Computed values

According to r2SCAN meta-GGA, L12 AgCu3 (Pm-3m) (on the lattice of PdCu3) has a GH of 56.65 GPa, a VRH Young's modulus of 153.7 GPa, a C11 of 217.5 GPa, a C12 of 159.6 GPa, a C44 of 88.56 GPa and a Poisson's ratio (Voigt–Reuss–Hill average) of 0.357.

At the r2SCAN meta-GGA level, Al3NiTa2 (R-3m) shows a reflectance dip wavelength of 530 nm and a R at the reflectance dip of 46 %.

According to DFT-LDA, SiCl3 (R-3) (at 6 GPa) (remark: without LO-TO splitting) has a highest Γ-point phonon frequency of 658 cm-1.

At the HSEsol level, Heusler InTiNi2 shows an atomic volume of 13.5 Å³/atom.

According to HSE06 hybrid DFT, ScAsO3 (R3m) has a conduction-band effective mass of 0.98 m₀.

At the SevenNet-0 (machine-learned potential) level, Nb4NaK3O12 (Im-3m) shows a formation enthalpy of -2.46 eV per atom.

According to SevenNet-0 (machine-learned potential), S substituting for O (site 5 of 8) in BaHf2O5 (C2/m) (1 in 30) has a substitutional energy of 3.09 eV.

At the r2SCAN meta-GGA level, Ti3Sm2BaO10 (Cmcm) shows an energy separation between the two highest valence bands of 0.08 eV.

According to HSE06 + spin-orbit coupling, the junction between Al0.5625Ga0.4375As and Al0.875Ga0.125As, pseudomorphic on GaAs(001) has an electron barrier from Al0.5625Ga0.4375As into Al0.875Ga0.125As of -0.173 eV, a hole barrier from Al0.5625Ga0.4375As into Al0.875Ga0.125As of 0.182 eV, a calculated band gap Eg of Al0.5625Ga0.4375As of 1.96 eV and a calculated band gap Eg of Al0.875Ga0.125As of 1.96 eV.

At the G0W0 from r2SCAN level, Hf2CN (I4_1/amd) (start: r²SCAN) shows an inelastic lifetime τ of 2 eV electrons in the G0W0 approximation of 9.6 fs, a G0W0 electron inelastic mean free path at 2 eV of 9.6 nm, a G0W0 hole lifetime at 2 eV of 21.1 fs, a hole λ_inel (2 eV, G₀W₀) of 12.6 nm and a G0W0 electron inelastic mean free path at 5 eV of 1.4 nm.

According to r2SCAN meta-GGA, IrPd2Pt6 (C2/m) has a spin polarization at EF of -3 %.

According to r2SCAN with HSE06 band edges, a Ni dopant on a Cu site (NiCu) in Cu2BiLaO2Se2 (P4mm) has a trap level Et − Ev (0/+1) of 0.84 eV and a trap depth Ec − Et (0/+1) of 0.17 eV.

At the r2SCAN meta-GGA level, InScS3 (R3c) shows a magnetic moment of 0.00 Bohr magnetons per atom.

At the PET-OMat-S (machine-learned potential) level, Cu2ZnGeSe4 (I-4) shows a GH of 27.87 GPa, a VRH Young's modulus of 72.52 GPa, a C11 of 84.17 GPa, a C12 of 49.52 GPa, a C13 of 48.94 GPa and a C33 of 83.83 GPa.

According to r2SCAN+rVV10, In3ScY2Te6 (C2/m) has a calculated Eg (with SOC) of 0.00 eV.

At the DFT (PBEsol) level, PdAu6 (P4/mmm) shows an electrical resistivity at 300 K of 3.7 micro-ohm cm.

At the r2SCAN+U level, CrPbKF6 (P-31c) shows a formation enthalpy of -2.89 eV per atom.

At the r2SCAN meta-GGA level, NiAuSn (Pnma) shows a nickel 3d occupation number per atom of 9.0, a Ni 3d-band center vs. EF (occupied states) of -1.75 eV, a gold 5d occupation number per atom of 9.6, an Au 5d-band center vs. EF (occupied states) of -4.86 eV, a tin 5s occupation number per atom of 1.6 and a Sn 5s-band center vs. EF (occupied states) of -7.82 eV.

According to DFT-LDA, Y4Rh3Pt (P4/mmm) has a near-Fermi-level density of states (DOS, window half-width ≈ 0.2 eV) of 0.505 states/eV per atom.

According to r2SCAN meta-GGA, GaFe3Te2 (P6_3/mmc) (remark: the magnetic order is undecided) has a largest local moment of 2.84 Bohr magnetons, a μ_0M_s of 0.69 T, a spin polarization ratio at the Fermi energy (absolute value) of 13 % and a lowest energy among non-FM spin configurations, referenced to FM of 0.0 meV per magnetic atom. Experimentally, it has an ordered moment of 1.76 μB (for Fe, 2 K, saturation magnetisation) and a saturation moment per atom of 0.8403 μB (single crystal, 3 K, vibrating sample magnetometry).

According to LAK, BiSn2Sr (P4/mmm) has a near-Fermi-level density of states (DOS, window half-width ≈ 0.2 eV) of 0.572 states/eV per atom.

At the r2SCAN+rVV10 level, P-6m2 WN(0001) on I41/amd CaCrO4(100) (remark: this method failed a lab check: work of separation) shows a work of separation of 2.56 J m⁻².

At the HISS level, Ir substituting for V in Ni3V2O8 (Cmce) (1 in 4) shows a calculated maximum gap around the Fermi energy of 3.031 eV, a calculated energy gap between occupied and unoccupied states of 3.031 eV, a net spin magnetic moment per cell of 12 Bohr magnetons and a highest spin moment of any atom of 1.764 Bohr magnetons. In experiments on undoped Ni3V2O8 (Kagome staircase, commensurate antiferromagnetic state, Cmce), the band gap is 2.35 eV (single crystal, 1.6 K, optical absorption).

According to r2SCAN meta-GGA, Cd2Mg2Cs4Sb3As (Fmm2) (at 1.5 GPa) has a reciprocal of the direction-averaged inverse hole effective mass of 0.430 m₀.